DFT results

Calculations on Ca2CuSi in Amm2 with r2SCAN meta-GGA yield a minimum copper–silicon bond distance d_min of 2.32 angstrom, a minimum calcium–copper bond distance d_min of 2.95 angstrom and a minimum calcium–silicon bond distance d_min of 2.97 angstrom.
With r2SCAN with HSE06 band edges, we obtain for interstitial Rh in LaRhO3 in Pnma a 0–0 transition energy for hole capture starting from charge state 0 of 1.23 eV, a reorganization energy for hole capture by the q = 0 defect of 0.32 eV, an average phonon energy for hole capture in charge state 0 of 35 meV, a Huang–Rhys factor S (lower bound, hole capture, q = 0) of 9.0, a ΔEb (classical, nonradiative hole capture, q = 0) of 0.65 eV and a photoluminescence peak energy for radiative recombination of a valence-band hole with the defect in charge state 0 of 0.91 eV.
With r2SCAN meta-GGA, we obtain for TiIr2Pt in P4/mmm a mean atomic volume of 14.5 A^3/atom.
Calculations on cubic Ba2CoPaO6 (barium cobalt protactinium oxide) in #225 with r2SCAN+U yield an energy spacing of the two uppermost valence bands of 0.00 eV.
Calculations on Ti 2p in orthorhombic BT4 (BaTi4O9) in #59 (reference: titanium, in space group 194) with r2SCAN meta-GGA yield an EB measured from E_VBM of 455.04 eV, a shift in binding energy of 1.24 eV, an initial-state shift of -0.63 eV and a BE shift due to core-hole screening of 1.87 eV.
With r2SCAN+rVV10 with HSE06 band edges, we obtain for a Sc vacancy defect (VSc) in orthorhombic Sc2TeSe2 in #71 (optimal growth conditions for forming the defect) a formation energy with the Fermi level at midgap of 1.59 eV.
With r2SCAN meta-GGA, we obtain for monoclinic Sc6TeSe5 in #12 a C44 of 62.4 GPa, a C55 of 63.2 GPa, a C66 of 39.8 GPa, a C15 of -27.2 GPa, a C25 of 27.0 GPa and a C35 of 0.4 GPa.
With r2SCAN+rVV10 with HSE06 band edges, we obtain for a TmMg(110)/hafnium silicate (101) Schottky contact (remark: this method failed a lab check: a barrier's change between two metals on one substrate; 4f levels left out) an electron injection barrier of 2.12 eV and a hole injection barrier of 5.17 eV.
Calculations on hexagonal Nb4ZnSnC2 (niobium zinc tin carbide) in #187 with r2SCAN meta-GGA yield a computed band gap Eg of 0.00 eV.
Calculations on Zr3NbN4 in Pm-3m with vdW-DF-cx (remark: doubtful: it includes the strain energy of another functional's geometry) yield a heat of formation of -1.99 eV per atom.
With rVV10, we obtain for rhombohedral Sb2Te3 in R-3m an incompressibility of 35 GPa. Measurements on it find a bulk modulus of 40 GPa (equation of state with B' = 4.0).
With r2SCAN+rVV10, we obtain for monoclinic Hg11Ga4As4Br16 in #12 a ∂Eg/∂p of 139 meV/GPa, a computed band-gap deformation potential dE_g/d ln V of -2.54 eV, a computed rate of change of the minimum vertical gap with the natural logarithm of volume of -2.55 eV and a bulk modulus of 18.3 GPa.